With r2SCAN with spin–orbit coupling, we obtain for negative charge carriers (e⁻) in cesium trifluorostannate (space group Pnma) a thermopower at 600 K for a doping level of 1e+18 cm⁻³ of -709 μV/K, a thermopower at 600 K for a doping level of 1e+19 cm⁻³ of -511 μV/K, a thermopower at 600 K for a doping level of 1e+20 cm⁻³ of -314 μV/K and a thermopower at 600 K for a doping level of 1e+21 cm⁻³ of -130 μV/K. Calculations on C17H14CoN2O4 (space group P-1) with r2SCAN+rVV10 yield a 44 component of the elastic stiffness tensor in Voigt notation of 9.3 GPa, a 55 component of the elastic stiffness tensor in Voigt notation of 2.4 GPa, a 66 component of the elastic stiffness tensor in Voigt notation of 3.3 GPa, a 14 component of the elastic stiffness tensor in Voigt notation of -0.5 GPa, a 15 component of the elastic stiffness tensor in Voigt notation of 1.9 GPa and a 16 component of the elastic stiffness tensor in Voigt notation of 1.7 GPa. Calculations on a Tl interstitial (Tl_{i}) in LiTlS (space group P4/nmm) (in the growth that favours it most) with r2SCAN+rVV10 with HSE06 band edges (remark: further charges may be stable) yield a defect formation enthalpy with the Fermi energy at midgap of 0.71 eV. Calculations on SmAu3Al7 (space group R-3c) with r2SCAN yield a real relative permittivity (n² − k²) at 633 nm of 6.5 and an Im(ε) at 633 nm of 32. With r2SCAN+U, we obtain for Ba3NiSn2O9 (space group P-3m1) a Sn 5p electron count per atom (filled states) of 0.9, a band center ε_5p − EF of occupied Sn states of -4.00 eV, an O 2p electron count per atom (filled states) of 5.1 and a band center ε_2p − EF of occupied O states of -1.82 eV. When WS2 (P63/mmc) is measured, the smallest direct gap is 1.97 eV (roughly, as the A exciton's energy, at an unstated temperature, by spectroscopic ellipsometry, on exfoliated multilayer flakes). With LDA (VWN), we obtain for tungstenite (tungsten disulphide) (space group P63/mmc) a theoretical minimum vertical band gap of 1.741 eV. With r2SCAN+rVV10 shifted to the HSE06 gap, we obtain for Li2UCl6 (space group P-31c) a refractive index extrapolated to infinite wavelength of 1.75, a clamped-ion dielectric permittivity ε(∞) of 3.06, a 589 nm refractive index of 1.77, a static electronic birefringence of 0.051, a Δn(589 nm) of 0.055 and an Abbe no. of 40. Calculations on Ti2Ni3 (space group C2/m) with HSEsol (remark: doubtful: it relaxed to a cell whose proportions differ from the given one's by over 8%) yield a density of states N(E) averaged over approximately EF ± 0.2 eV of 0.412 states/eV per atom. With optPBE-vdW, we obtain for CaMg2Zn3 (space group P4/mmm) a bulk modulus of 42 GPa. With HSE06, we obtain for K7(O2)6Cl (space group R-3) a largest magnitude of the magnetisation integrated over one O-centred atomic sphere of 0.32 μB. Calculations on HfNbRh6 (space group P-6m2) with r2SCAN yield an unsigned quadrupole coupling constant (QCC) of Nb of 10.7 MHz and a highest NQR transition frequency for Nb of 1.79 MHz. With r2SCAN, we obtain for Mn2WGa (space group Fm-3m) a net spin moment of 1.32 μ_B/atom. With r2SCAN, we obtain for a defect pair of Cu in an interstitial position and Mg incorporated on the Al sublattice (Cu_{i}–Mg_{Al}) in α-aluminium oxide (remark: Mg_Al–Cu_i can rearrange into a lower defect) an association energy (energy cost of separating the pair) for (Mg_{Al}-Cu_{i})^{+} formed from Mg_{Al}^{-} + Cu_{i}^{2+} of 1.18 eV and an association energy (energy cost of separating the pair) for (Mg_{Al}-Cu_{i})^{0} formed from Mg_{Al}^{-} + Cu_{i}^{+} of 0.67 eV. With HSE06, we obtain for Cl on a lattice site (Cl_{C}) (site 2 of 2) in hexagonal graphite (carbon) (1.56% Cl) a theoretical energy gap between occupied and unoccupied states of 0.000 eV. Calculations on CaRh2Zn2B (space group P4/mmm) with r2SCAN yield a 11 component of the elastic stiffness tensor in Voigt notation of 302 GPa, a 12 component of the elastic stiffness tensor in Voigt notation of 72.1 GPa, a 13 component of the elastic stiffness tensor in Voigt notation of 54.9 GPa, a 33 component of the elastic stiffness tensor in Voigt notation of 187 GPa, a 44 component of the elastic stiffness tensor in Voigt notation of 45.2 GPa and a 66 component of the elastic stiffness tensor in Voigt notation of 76.8 GPa. With r2SCAN, we obtain for PaNpO4 (space group P4/mmm) an E_hull of 0.0 meV/atom, a cohesive energy of 7.54 eV atom⁻¹ and a mass density of 10.85 g cm⁻³.